Computed values

Ba3SrMo4O16 [P1]
functional: r2SCAN meta-GGA
remark: without LO-TO splitting
maximum zone-center phonon frequency (no LO-TO splitting): 911 1/cm
observed: Ba3SrMo4O16 (alloy, I41/a): highest zone-centre phonon = 892 cm⁻¹ (FT-Raman)

GaAlAsSb [Pmm2]
functional: r2SCAN meta-GGA
remark: without LO-TO splitting
maximum zone-center phonon frequency (no LO-TO splitting): 349 1/cm

Sb2O3 [P31c]
functional: PET-OMat-S+D3(BJ) (machine-learned potential)
remark: without LO-TO splitting
maximum zone-center phonon frequency (no LO-TO splitting): 587 1/cm
observed: Sb2O3 (Pccn): highest zone-centre phonon = 683.3 cm⁻¹ (powder, Raman)

WSeTe [C2/m], -3% biaxial strain in the (100) plane
functional: r2SCAN+D3(BJ)
remark: without LO-TO splitting
maximum zone-center phonon frequency (no LO-TO splitting): 300 1/cm

In2MgGeN4 [I-42m], -1.5% biaxial strain in the (100) plane
functional: r2SCAN meta-GGA
remark: without LO-TO splitting
maximum zone-center phonon frequency (no LO-TO splitting): 705 1/cm

CdZn4O5 [R3m], +3% biaxial strain in the (0001) plane
functional: MACE-MPA-0 (machine-learned potential)
remark: without LO-TO splitting
maximum zone-center phonon frequency (no LO-TO splitting): 519 1/cm

PdCuNiSn2 [P3m1]
functional: SevenNet-0 (machine-learned potential)
remark: without LO-TO splitting
maximum zone-center phonon frequency (no LO-TO splitting): 203 1/cm

ZnLiCl3 [Cmc2_1]
functional: PET-MAD-S 1.6+D3(BJ) (machine-learned potential)
remark: without LO-TO splitting
maximum zone-center phonon frequency (no LO-TO splitting): 332 1/cm

ZnLaSbN [R3m]
functional: DFT (PBEsol)
remark: without LO-TO splitting
maximum zone-center phonon frequency (no LO-TO splitting): 568 1/cm

BiIn3Cu2 [Fmm2]
functional: HSE06 hybrid DFT
remark: without LO-TO splitting
maximum zone-center phonon frequency (no LO-TO splitting): 137 1/cm

Ca3In2O6 [Pmc21]
functional: r2SCAN meta-GGA
remark: without LO-TO splitting
maximum zone-center phonon frequency (no LO-TO splitting): 619 1/cm

Hg4Cd3ZnMg4 [P-43m]
functional: DFT (PBEsol)
remark: without LO-TO splitting
maximum zone-center phonon frequency (no LO-TO splitting): 212 1/cm

Tl2Fr2I3Br [Pm], +2% uniaxial strain along [001], other dimensions held
functional: DFT (PBEsol)
remark: without LO-TO splitting
maximum zone-center phonon frequency (no LO-TO splitting): 72 1/cm

In3AlPAs3 [Pmm2], at 2 GPa
functional: r2SCAN meta-GGA
remark: without LO-TO splitting
maximum zone-center phonon frequency (no LO-TO splitting): 395 1/cm

AuInS2 [R-3m]
functional: r2SCAN meta-GGA
remark: without LO-TO splitting
maximum zone-center phonon frequency (no LO-TO splitting): 419 1/cm

delafossite LaCuO2 [R-3m]
functional: PBE+D3
remark: without LO-TO splitting
maximum zone-center phonon frequency (no LO-TO splitting): 636 1/cm
observed: highest zone-centre phonon = 652 cm⁻¹ (3-layer polytype, powder, Raman)

Bi2MnSnO6 [R3]
functional: r2SCAN+U
remark: without LO-TO splitting
maximum zone-center phonon frequency (no LO-TO splitting): 619 1/cm

GaCaSr2N3 [P4/mmm]
functional: PET-OMat-S (machine-learned potential)
remark: without LO-TO splitting
maximum zone-center phonon frequency (no LO-TO splitting): 774 1/cm

GaPd5P [P4/mmm]
functional: r2SCAN meta-GGA
remark: has imaginary modes; without LO-TO splitting
maximum zone-center phonon frequency (no LO-TO splitting): 336 1/cm

MoNaCsCl6 [P312], +2.4% biaxial strain in the (0001) plane, other dimensions held
functional: DFT (PBEsol)
remark: without LO-TO splitting
maximum zone-center phonon frequency (no LO-TO splitting): 322 1/cm

ZrS3 [P2_1/m]
functional: r2SCAN0
remark: without LO-TO splitting
maximum zone-center phonon frequency (no LO-TO splitting): 571 1/cm
observed: highest zone-centre phonon = 529 cm⁻¹ (298 K, Ag mode, Raman)

PbBa2O3 [P-1]
functional: r2SCAN meta-GGA
remark: without LO-TO splitting
maximum zone-center phonon frequency (no LO-TO splitting): 527 1/cm

KBO2 [R-3c]
functional: r2SCAN meta-GGA
remark: without LO-TO splitting
maximum zone-center phonon frequency (no LO-TO splitting): 1548 1/cm

Sn2Ni [R-3m], on the lattice of AuSn2
functional: HSE06 hybrid DFT
remark: without LO-TO splitting
maximum zone-center phonon frequency (no LO-TO splitting): 85 1/cm

Sb3Al2N3P2 [Cm]
functional: PET-OMat-S (machine-learned potential)
remark: without LO-TO splitting
maximum zone-center phonon frequency (no LO-TO splitting): 747 1/cm

Ag6TeO6 [R-3]
functional: r2SCAN meta-GGA
remark: without LO-TO splitting
maximum zone-center phonon frequency (no LO-TO splitting): 633 1/cm

Al3PAs2 [I-4m2]
functional: DFT (PBEsol)
remark: without LO-TO splitting
maximum zone-center phonon frequency (no LO-TO splitting): 423 1/cm

cubic CaZrO3 [Pm-3m]
functional: r2SCAN meta-GGA
remark: without LO-TO splitting
maximum zone-center phonon frequency (no LO-TO splitting): 609 1/cm

Si5GeSn4 [R3m]
functional: GFN1-xTB (tight binding)
remark: without LO-TO splitting
maximum zone-center phonon frequency (no LO-TO splitting): 481 1/cm

W5Ti2 [R-3m]
functional: HSE06 hybrid DFT
remark: without LO-TO splitting
maximum zone-center phonon frequency (no LO-TO splitting): 283 1/cm

NbV2CN2 [Imm2]
functional: DFT (PBEsol)
remark: without LO-TO splitting
maximum zone-center phonon frequency (no LO-TO splitting): 740 1/cm

TiHfSb [P4/nmm]
functional: DFT (PBEsol)
remark: without LO-TO splitting
maximum zone-center phonon frequency (no LO-TO splitting): 318 1/cm